amorphous Al0.9Sn0.1O1.13N0.28 on GaN; r2SCAN with hybrid band edges (remark: a learned potential made the glass; this method failed a lab check: barrier for electrons); conduction band offset (Al0.9Sn0.1O1.13N0.28 relative to GaN) 1.04 eV
chromium niobium oxide CrNbO4 (I-4m2); HSE06; calculated energy gap 1.98 eV; vs expt.: CrNbO4 (alloy, P42/mnm): band gap 2.39 eV (UV-vis diffuse reflectance)
intermetallic Ni2ReAl (I4/mmm), nonmagnetic calculation; r2SCAN; density ρ 11.17 g/cm³; cohesive energy 5.17 eV/atom; electronic DOS g(EF) 1.398 per eV per atom
SrCo3O(PO4)3 (P21/m); r2SCAN+U; Pugh ratio (K/G) 2.28; longitudinal speed of sound 6.18 km/s; speed of sound (transverse waves) 3.25 km/s; average sound speed v_avg 3.63 km/s; Debye temperature 474 K; amorphous limit of the lattice thermal conductivity 1.4 W/(m K)
yttrium cobalt iodide Y6CoI10 (P-1); r2SCAN+rVV10; energy above hull (E_hull) 1 meV/atom; cohesive energy 4.06 eV/atom; density ρ 5.03 g/cm³; E_form (SOC) -1.366 eV/atom
intermetallic HfTiMoPt (I4/mmm); AM05; D(E) averaged from about 0.4 eV below to about 0.4 eV above EF 0.674 states/eV per atom; mixing enthalpy with respect to P4/mmm Hf2MoPt and P4/mmm Ti2MoPt 25.19 meV/atom
Ra2CmMoO6 (I4/mmm); r2SCAN+U; O 2p electron count per atom (filled states) 5.0; DOS-weighted average of E − E_VBM over occupied O 2p states -3.62 eV
copper manganese tin telluride Cu2MnSnTe4 (I-42m); r2SCAN+SOC; MAE per unit volume 0.11 MJ/m³; magneto-crystalline anisotropy energy E_MCA 0.16 meV per magnetic atom